Compound; Space group; Case; Method; Remark; Theoretical band-gap energy [eV]; experimental value
trigonal RbLiTcBr6; P-31c, trigonal; -; HSE06; -; 2.87; -
monoclinic Na2LiY3Se6; C2/m, monoclinic; -; HSE06; -; 2.62; -
Cd2Hg2ZnS5; Cm; (010) surface, 4.1 Å film; HSE12s; -; 2.76; -
trigonal CsYSnCl6; P312, trigonal; -; r2SCAN+rVV10; -; 4.19; -
monoclinic Ca3NpHf2N6; C2/m, monoclinic; -; HSE06; -; 0.77; -
orthorhombic W2Pd3Pt3; C222, orthorhombic; -; HISS; -; 0.00; -
antifluorite Li2Te; Fm-3m, cubic; -; GGA-PBEsol; -; 2.35; -
orthorhombic NaNpBr4; Imma, orthorhombic; -; HSE06; -; 3.13; -
Sc4RhAgAu2; R-3m; -; r²SCAN; -; 0.00; -
CdZn2S2Se; I-4m2; at 3 GPa; LDA; -; 1.19; -
DyYS2Br2; Pmm2; -; HSE06; 4f levels left out; 3.80; -
K3TbSi2O7; P63/mcm; -; HSE06; 4f levels left out; 5.30; -
trigonal SrLaAu2P2; P-3m1, trigonal; uniaxially strained by -1.2% along [11-20]; HSE06; -; 0.00; -
trigonal CePdSbH; P3m1, trigonal; -; HSE06; -; 0.00; -
monoclinic Ca2OsIO6; C2/m, monoclinic; -; HSE06; -; 1.10; -
orthorhombic Be8GeSi2As2Se7; Pmn2_1, orthorhombic; -; HSE06; -; 1.45; -
tetragonal ThScAu2InSn; P-4m2, tetragonal; -; HSE06; -; 0.36; -
cubic Sc3InO6; Ia-3, cubic; -; HSE06; -; 4.66; -
cubic Hf2RuOs; Fm-3m, cubic; -; r²SCAN; -; 0.00; -
orthorhombic SrPdIn2Ga2; Cmc2_1, orthorhombic; -; SOGGA11; -; 0.00; -
tetragonal Mo2Si; I4/mcm, tetragonal; -; GGA-PBEsol; -; 0.00; -
InAl2GaBAs5; Cm; +3% biaxial strain in the (001) plane; revPBE0; -; 1.95; -
orthorhombic YTi2Ir2; Fmmm, orthorhombic; -; HSE06; -; 0.00; -
monoclinic Zn2Ge2SbP3; C2, monoclinic; -; G0W0 with spin-orbit coupling; -; 1.41; -
KBa3AgHgBi2; Pmm2; -; r2SCAN+rVV10; without spin-orbit coupling; 0.14; -
KH2PO4; P2/c; -; HSE06; -; 6.79; KH2PO4 (I-42d): band gap 6.95 eV (298 K)
La2InGaTe5; Cmc21; -; r2SCAN+rVV10; -; 0.00; -
monoclinic Y2Au3Si2; C2/m, monoclinic; -; r²SCAN; -; 0.00; -
LiInBr4; P-42c; -; HSE06; -; 4.08; -
trigonal MgZn4S5; P3m1, trigonal; -; HSE06; -; 3.45; -
monoclinic Cs2RbK3Br6; C2/m, monoclinic; -; HSE06; -; 5.54; -
rhombohedral MnCN2; R-3m, rhombohedral; -; HSE06; -; 3.47; band gap 3.4 eV (powder, 295 K, N K-edge X-ray emission and absorption)